Calculated properties

β-Si3N4 (space group P63/m), N vacancy
functional: HSE06
remark: shallow levels aren't counted
highest stable charge state q_max: 3 e
min. stable charge state: -3 e

O40PdZn38 (space group P3m1, #156)
functional: HSE06
calculated Eg (with SOC): 2.44 eV
density ρ: 5.69 g/cm3
energy above the convex hull of competing phases: 28 meV atom⁻¹

La4SbSe3 (space group Cmmm)
functional: r2SCAN+rVV10
volume per atom: 29.8 Å^3/atom

Ba3Br8Rb2 (space group C2/m, #12)
functional: r2SCAN+rVV10 shifted to the HSE06 gap
n(589 nm) for E ⊥ bc: 1.64
RI at 589 nm (along c): 1.65
real part of the refractive index for E ∥ b at 589 nm: 1.65

Al3Sc2Zn3 (space group Pm, #6)
functional: r2SCAN
Re εr at 633 nm wavelength: -5.4
imaginary part of the dielectric function at 633 nm: 24

In2O7Zn4 (space group P63/mmc, #194)
functional: r2SCAN+SOC
remark: The undoped crystal's own electrons and holes change the coefficient by 10 μV/K or more up to 10¹⁸ per cm³ at 900 K, and the second set's often at heavier doping and lower temperature too. Those values hang on the gap, and on giving electrons and holes the same relaxation time. r2SCAN usually makes a gap too narrow
undoped Seebeck coefficient at 600 K in the density-of-states scattering model: -896 μV/K
undoped Seebeck coefficient at 900 K in the density-of-states scattering model: -561 μV/K

Sr2PbO4 (space group P21/m)
functional: r2SCAN+rVV10
calculated energy gap: 2.01 eV
measured: Sr2PbO4 (Pbam): optical gap = 1.75 eV (roughly, at room temperature, by diffuse reflectance, on a powder)

β-GaS (space group P63/mmc)
functional: evGW0
calculated energy gap: 2.71 eV
measured: band gap = 2.5 eV